{"formula": "La (P63/mmc, 4 atoms per cell, diffraction)", "source": "experimental", "unit cell volume [Å³]": 149.7}
{"formula": "C3H8O2NI (P21/c, Z = 4, 100 K, diffraction)", "source": "experimental", "unit cell volume [Å³]": 704.3}
{"formula": "ThTeSO7 (P21/c, Z = 4, 100 K, diffraction)", "source": "experimental", "unit cell volume [Å³]": 554}
{"formula": "CaNi2P2 (I4/mmm, 10 atoms per cell)", "source": "experimental", "unit cell volume [Å³]": 143.6}
{"formula": "MgH2SO5 (C2/c, 36 atoms per cell, diffraction)", "source": "experimental", "unit cell volume [Å³]": 356}
{"formula": "H5NO (Pbca, 112 atoms per cell, 180 K, diffraction)", "source": "experimental", "unit cell volume [Å³]": 894.6}
{"formula": "RhSn4 (P3121, Z = 3, single crystal, 300 K, X-ray diffraction)", "source": "experimental", "unit cell volume [Å³]": 343.4}
{"formula": "V3AsC (Cmcm, 20 atoms per cell, diffraction)", "source": "experimental", "unit cell volume [Å³]": 244.2}
{"formula": "GaBr3 (P21/c, Z = 4, diffraction)", "source": "experimental", "unit cell volume [Å³]": 524.2}
{"formula": "UFe2Ge2 (ThCr2Si2 type, I4/mmm, 10 atoms per cell)", "source": "experimental", "unit cell volume [Å³]": 161.3}
{"formula": "BaMoO4 (I41/a, 24 atoms per cell, powder XRD)", "source": "experimental", "unit cell volume [Å³]": 400.1}
{"formula": "PtTe (ZrCl type, R-3m, 12 atoms per cell, monoclinic structure described in idealised rhombohedral symmetry, hexagonal axes)", "source": "experimental", "unit cell volume [Å³]": 271.8}
{"formula": "H7C3N2 (C2/c, 96 atoms per cell, 120 K, diffraction)", "source": "experimental", "unit cell volume [Å³]": 839.7}
{"formula": "Sr4V2Se6O21 (Fdd2, Z = 8, 296 K, diffraction)", "source": "experimental", "unit cell volume [Å³]": 3934}
{"formula": "Pu3Co (Cmcm, Z = 4, diffraction)", "source": "experimental", "unit cell volume [Å³]": 351.7}
{"formula": "K2Cd(CN)4 (cubic, Fd-3m, Z = 8)", "source": "experimental", "unit cell volume [Å³]": 2130}
{"formula": "SrBiBrO2 (Cmcm, 20 atoms per cell, diffraction)", "source": "experimental", "unit cell volume [Å³]": 417.6}
{"formula": "Ba2BS6 (P21/c, Z = 8, 296 K, diffraction)", "source": "experimental", "unit cell volume [Å³]": 1823}
{"formula": "Pt (cubic, Fm-3m, 4 atoms per cell, 300 K)", "source": "experimental", "unit cell volume [Å³]": 60.37}
{"formula": "GeNb3 (A15, Pm-3n, Z = 2)", "source": "experimental", "unit cell volume [Å³]": 138.5}
{"formula": "AlCo (CsCl type, Pm-3m, Z = 1)", "source": "experimental", "unit cell volume [Å³]": 23.31}
{"formula": "C7H9FN3O3 (P-1, Z = 2, 100 K, diffraction)", "source": "experimental", "unit cell volume [Å³]": 423.7}
{"formula": "NiZn (β, cP2, Pm-3m, Z = 1)", "source": "experimental", "unit cell volume [Å³]": 24.9}
{"formula": "RbH (B1, Fm-3m, 8 atoms per cell)", "source": "experimental", "unit cell volume [Å³]": 221.3}
{"formula": "EuZn2Sn2 (P4/nmm, Z = 2, X-ray diffraction)", "source": "experimental", "unit cell volume [Å³]": 233.1}
{"formula": "CaMgSn (Pnma, 12 atoms per cell, diffraction)", "source": "experimental", "unit cell volume [Å³]": 320.1}
{"formula": "KW3Cl9 (P-31m, 26 atoms per cell, 293 K, diffraction)", "source": "experimental", "unit cell volume [Å³]": 636.2}
{"formula": "InP (F-43m, 8 atoms per cell, 298 K)", "source": "experimental", "unit cell volume [Å³]": 202.1}
{"formula": "SnF2 (P212121, Z = 4, diffraction)", "source": "experimental", "unit cell volume [Å³]": 217.4}
{"formula": "Tl2Mo6Se6 (hexagonal quasi-1D chain structure, P63/m, 14 atoms per cell, X-ray diffraction)", "source": "experimental", "unit cell volume [Å³]": 310.6}
{"formula": "H4C6S3Br2 (P21/c, 60 atoms per cell, 120 K, diffraction)", "source": "experimental", "unit cell volume [Å³]": 929.9}
{"formula": "Gd4BC2Br3 (P21/m, Z = 2, diffraction)", "source": "experimental", "unit cell volume [Å³]": 420.3}